DFT results

r2SCAN meta-GGA gives Al2Ir3Ti in P4/mmm a stiffness matrix element C11 of 466 GPa, a stiffness matrix element C12 of 110 GPa, a stiffness matrix element C13 of 182 GPa, a stiffness matrix element C33 of 368 GPa, a stiffness matrix element C44 of 120 GPa and a stiffness matrix element C66 of 114 GPa. r²SCAN+rVV10 predicts that AuBi3Ga in Ima2 has an E_f of 0.05 eV per atom. r²SCAN+rVV10 gives Pb2Se4Si in P2_1/c a stiffness matrix element C46 of 1.4 GPa. r2SCAN meta-GGA predicts that Hf2Cr2C3 in C2/m has a V/N of 11.8 Å³/atom. r²SCAN+U gives CaNiO3 in P6_3/mmc a n(Ni 3d) per atom summed over filled states of 8.0, a mean energy of the filled nickel 3d states measured from the valence band edge of -3.88 eV, a n(O 2p) per atom summed over filled states of 5.0 and a mean energy of the filled oxygen 2p states measured from the valence band edge of -2.65 eV. r2SCAN meta-GGA gives In4RuY in Pmma an Y 4d partial density of states at the Fermi level per eV per Y atom of 0.37, a Ru 4d partial density of states at the Fermi level per eV per Ru atom of 0.53, an In 5s partial density of states at the Fermi level per eV per In atom of 0.021 and an In 5p partial density of states at the Fermi level per eV per In atom of 0.20. r2SCAN meta-GGA gives ScNiAl3 in Pnma a closest Ni–Al contact distance of 2.34 Å and a closest Sc–Ni contact distance of 2.94 Å. r²SCAN+rVV10 gives RaPbBr4 in P4/mmm a me* of 0.39 m0. PBEsol+DMFT predicts that ordered MoVS0.5Te3.5 in P3m1 (+1% uniaxial strain along [0001], other dimensions held) has a largest paramagnetic-state d-shell local moment at long times of 0.756 μB, a max. instantaneous d moment of 2.006 μB and a mass enhancement m*/m of 1.647. r2SCAN meta-GGA gives K2ThCl4IBr in Cm (remark: doubtful: two programs disagree under PBEsol) a harmonic mean of the directional hole effective masses of 7.935 m0. r²SCAN+SOC gives Br6Cu2GeK2 in C2/m a magnitude of the valence-band spin splitting of 0.00 meV, a coefficient α of the SOC-induced valence-band spin splitting of 0.00 eV Å, a CB spin splitting of 0.00 meV and a conduction-band spin-splitting coefficient α of 0.00 eV Å. DFT (PBEsol) gives the (11-20) surface of TlMnAsI6 in P312 (7.3 Å film) a surface energy of 0.06 J/m^2. RPBE gives MoIn4 in Im-3m (compare: elements) a RPBE equilibrium volume of 27.12 Å³/atom and a ΔEf (RPBE) of 0.039 eV per atom. optB88-vdW predicts that tetragonal CuO2Sr (at 8 GPa) has an average DOS within approximately ±0.2 eV of the Fermi level of 0.179 states/eV per atom and a Fermi-surface average of vF of 6.706 10⁵ m/s. r2SCAN meta-GGA gives CoRhScTi in P4mm a Vzz(Sc) of -1.26 ×10²¹ V/m², a η of the EFG at Sc of 0.00, a Sc quadrupolar coupling constant CQ (absolute value) of 6.68 MHz, a frequency of the uppermost Sc NQR line of 1.43 MHz, a Vzz(Ti) of 0.23 ×10²¹ V/m² and a η of the EFG at Ti of 0.00. r2SCAN meta-GGA predicts that FeMn5V4 in P4/mmm has a real part of the dielectric function at 633 nm of 6.7 and an imaginary permittivity ε″ at 633 nm of 17. r2SCAN meta-GGA gives Th3Am2O9 in I-4m2 a mh (∥ ab) of 2.8 m0. r2SCAN meta-GGA predicts that Zr4NbRh3 in P4/mmm has an average volume of zirconium atoms by Bader partitioning of 14.5 Å^3, an average volume of niobium atoms by Bader partitioning of 21.9 Å^3 and an average volume of rhodium atoms by Bader partitioning of 22.1 Å^3. r²SCAN+SOC predicts that valence-band holes in weberite-type Ag2AlF7Zn (remark: The holes are so heavy that they may hop rather than move in bands, which the calculation assumes) has a S (900 K, doping 1e+18 cm⁻³) of 851 μV/K, a S (900 K, doping 1e+19 cm⁻³) of 653 μV/K, a S (900 K, doping 1e+20 cm⁻³) of 454 μV/K and a S (900 K, doping 1e+21 cm⁻³) of 253 μV/K. r²SCAN with HSE06's shift gives As39Ge24Te19Se18 glass (remark: a learned potential made the glass; this method failed a lab check: Tauc gap, between like materials) a calculated Tauc gap of 0.710 eV. r2SCAN meta-GGA gives Pt2Sn in I4/mmm a DOS(EF) of 0.33 per eV per atom. r2SCAN meta-GGA predicts that GaH3Li in P2_1/c has a Ga quadrupolar coupling constant CQ (absolute value) of 25.7 MHz and a frequency of the uppermost Ga NQR line of 14.7 MHz. r²SCAN+rVV10 gives a film of Bi4Ge3O12(100) (I-43d) on MgIn2S4(100) (Fd-3m) a work of separation (WoS) of 1.05 J/m^2, a shortest interatomic distance across the interface of 1.89 Å and an interfacial dipole energy of -0.21 eV. r2SCAN meta-GGA predicts that Ag3CaGe2 in Immm has an intraband plasma frequency of 4.19 eV, a root-mean-square Fermi velocity of 5.98 ×10⁵ m/s, a ρλ of 17.8 ×10⁻¹⁶ Ω m², an ωp,min of 3.50 eV, a maximum plasma frequency of 4.83 eV and a resistivity scaling figure of merit ρλ for the best axis of 13.4 ×10⁻¹⁶ Ω m². r²SCAN+rVV10 gives IrPSeS3 in C2/m a stiffness matrix element C44 of 15.5 GPa, a stiffness matrix element C55 of 3.0 GPa, a stiffness matrix element C66 of 66.3 GPa, a stiffness matrix element C15 of -1.3 GPa, a stiffness matrix element C25 of 1.5 GPa and a stiffness matrix element C35 of 0.3 GPa. r2SCAN meta-GGA predicts that AlCr4V in F-43m has a DOS(EF) of 0.42 per eV per atom. r2SCAN meta-GGA gives Ba3CrInO6 in R-3c a bulk elastic modulus of 111 GPa. Boltzmann equation in the hybrid HSE06 predicts that beta-YPS (temperature: 300) has an average κL at 300 K (HSE06, BTE) of 9.43 W/mK, a min. principal κL (300 K, BTE, HSE06) of 7.31 W/mK, a highest-to-lowest directional ratio of lattice thermal conductivity κl at 300 K obtained by solving the BTE with HSE06 of 1.57, a mean frequency-normalised phonon linewidth at 300 K from HSE06 Boltzmann transport of 1.58 % and an off-diagonal fraction κOD/κL at 300 K from phonon Boltzmann transport at the HSE06 level of 3.00 %. Measurements on Y2Si2O7 (C2/m) find a thermal conductivity of 5.4 W/(m K) (295 K). PBEsol+DMFT predicts that the (001) facet of CoPt2 in I4_1/amd (11.4 Å film) has a largest paramagnetic-state d-shell local moment at long times of 1.895 μB and a max. instantaneous d moment of 2.016 μB. HSE06 hybrid DFT gives a phosphorus-on-indium antisite next to a phosphorus-on-indium antisite (P_In–P_In) in indium monophosphide (InP) an Eb for (P_In–P_In)^•• formed from P_In^• + P_In^• (> 0 is attractive) of 1.02 eV, an Eb for (P_In–P_In)^× formed from P_In^× + P_In^× (> 0 is attractive) of 0.92 eV and an Eb for (P_In–P_In)′′ formed from P_In^× + P_In^× + 2 e⁻ (> 0 is attractive) of 1.04 eV. r²SCAN+rVV10 predicts that CaPb4Se5 in I4/mmm has a total magnetic moment per atom of 0.00 μ_B/atom. r²SCAN+U gives Sr2EuCu2RuO8 in P4/mmm a Vzz(Sr) of 2.54 ×10²¹ V/m², a η of the EFG at Sr of 0.00, a Sr quadrupolar coupling constant CQ (absolute value) of 18.8 MHz, a frequency of the uppermost Sr NQR line of 3.13 MHz, a Vzz(Cu) of -10.9 ×10²¹ V/m² and a η of the EFG at Cu of 0.00.